Na3As (P63/mmc): theory against experiment

### Heat capacity at 300 K
| source | value | notes |
|---|---|---|
| GGA-PBEsol | 99.16 J/(K mol Na3As) | calculated |
| PET-OMAD-S (machine-learned potential) | 98.24 J/(K mol Na3As) | calculated |
| measured | 97.769 J/(mol K) | heat capacity, single crystal, 298.15 K |

### Entropy at 300 K
| source | value | notes |
|---|---|---|
| GGA-PBEsol | 157.8 J/(K mol Na3As) | calculated |
| PET-OMAD-S (machine-learned potential) | 160 J/(K mol Na3As) | calculated |
| measured | 130 J/(mol K) | standard entropy, single crystal, 298.15 K |

### Volume
| source | value | notes |
|---|---|---|
| SevenNet-0 (machine-learned potential) | 25.64 Å³/atom | calculated |
| PBEsol+D4 | 24.38 Å³/atom | calculated |
| HSEsol | 24.35 Å³/atom | calculated |
| PET-OMat-S (machine-learned potential) | 25.5 Å³/atom | calculated |
| optB86b-vdW | 24.81 Å³/atom | calculated |
| CHGNet 0.3.0 (machine-learned potential) | 25.63 Å³/atom | calculated |
| DFT-LDA | 23.35 Å³/atom | calculated |
| GGA-PBEsol | 24.72 Å³/atom | calculated |
| r²SCAN | 24.68 Å³/atom | calculated |
| MACE-MPA-0 (machine-learned potential) | 25.36 Å³/atom | calculated |
| GGA-PBE | 25.4 Å³/atom | calculated |
| RPBE | 26.77 Å³/atom | calculated |
| WC | 25.11 Å³/atom | calculated |
| PET-OMAD-S (machine-learned potential) | 24.87 Å³/atom | calculated |
| measured | 25.17 Å³/atom | diffraction |

### Formation energy
| source | value | notes |
|---|---|---|
| PET-OMat-S (machine-learned potential) | -0.416 eV/atom | calculated |
| HSEsol | -0.477 eV/atom | calculated |
| GGA-PBE | -0.42 eV/atom | calculated |
| r²SCAN+rVV10 | -0.544 eV/atom | calculated |
| PET-OMAD-S (machine-learned potential) | -0.401 eV/atom | calculated |
| GGA-PBEsol | -0.401 eV/atom | calculated |
| r²SCAN | -0.551 eV/atom | calculated |
| measured | -217.7 kJ/mol, or -0.5641 eV/atom | formation enthalpy |
| measured | -205 kJ/mol, or -0.531 eV/atom | formation enthalpy, single crystal, 298.15 K |

### Lattice constant a
| source | value | notes |
|---|---|---|
| GGA-PBEsol | 5.043 Å | calculated |
| GGA-PBE | 5.09 Å | calculated |
| measured | 5.088 Å | Na3As type |

### Bulk modulus
| source | value | notes |
|---|---|---|
| GGA-PBEsol | 23.6 GPa | calculated |
| DFT-LDA | 26.72 GPa | calculated |
| PET-OMAD-S (machine-learned potential) | 22.52 GPa | calculated |
| GGA-PBE | 22.66 GPa | calculated |
| r²SCAN+rVV10 | 26 GPa | calculated |
| PET-OMat-S (machine-learned potential) | 20.83 GPa | calculated |
| r²SCAN | 24.8 GPa | calculated |
| CHGNet 0.3.0 (machine-learned potential) | 17.85 GPa | calculated |
| measured | 24.5 GPa | α |

### Lattice constant c
| source | value | notes |
|---|---|---|
| GGA-PBE | 9.057 Å | calculated |
| GGA-PBEsol | 8.98 Å | calculated |
| measured | 8.982 Å | Na3As type |
| measured | 9 Å | AsNa3 type (hP8) |
| measured | 8.98 Å | Na3As type |

### Density
| source | value | notes |
|---|---|---|
| r²SCAN | 2.42 g/cm³ | calculated |
| GGA-PBE | 2.352 g/cm³ | calculated |
| r²SCAN+rVV10 | 2.45 g/cm³ | calculated |
| GGA-PBEsol | 2.417 g/cm³ | calculated |
| HSEsol | 2.45 g/cm³ | calculated |
| measured | 2.328 g/cm³ | hexagonal |